DFT results

With MACE-MPA-0 (machine-learned potential), we obtain for BaNiSn2 [#166] a V/N of 27 Å³/atom.
With DFT-r2SCAN, we obtain for Mo2CrSi [#131] a V/N of 14 Å³/atom.
With r2SCAN+SOC, we obtain for W5Ru3 [#115] a V/N of 15 Å³/atom.
Measurements on Sn5(BF4)F9 (P21/c) find a volume of 16.84 Å³/atom (diffraction). Calculations on Sn5(BF4)F9 [#14] with r2SCAN+rVV10 yield a V/N of 16 Å³/atom.
In experiments on RhSb2 (P21/c), the volume is 21.58 Å³/atom (diffraction). Calculations on RhSb2 [#58] with r2SCAN+rVV10 yield a V/N of 22 Å³/atom.
Calculations on K2LiRhBr6 [#164] with r2SCAN+rVV10 yield a V/N of 28 Å³/atom.
With DFT-r2SCAN, we obtain for Ge4SSeTe2 [#166] (at a pressure of 1.5 GPa) a V/N of 23 Å³/atom.
With DFT-HSE06, we obtain for Mg4IrPtAl2 [#187] a V/N of 18 Å³/atom.
Calculations on RbLiPbO3 [#11] with DFT-r2SCAN yield a V/N of 16 Å³/atom.
With PBEsol+D3(BJ), we obtain for As2S2Se [#160] a V/N of 20 Å³/atom.
With DFT-r2SCAN, we obtain for Mg14FeSn [P-6m2] a V/N of 22 Å³/atom.
Experiment gives unstrained GaPO4 (P3121) a volume of 12.60 Å³/atom (173 K, diffraction). Calculations on GaPO4 [I-4] (+0.5% uniaxial strain along [110]) with DFT-HSE06 yield a V/N of 15 Å³/atom.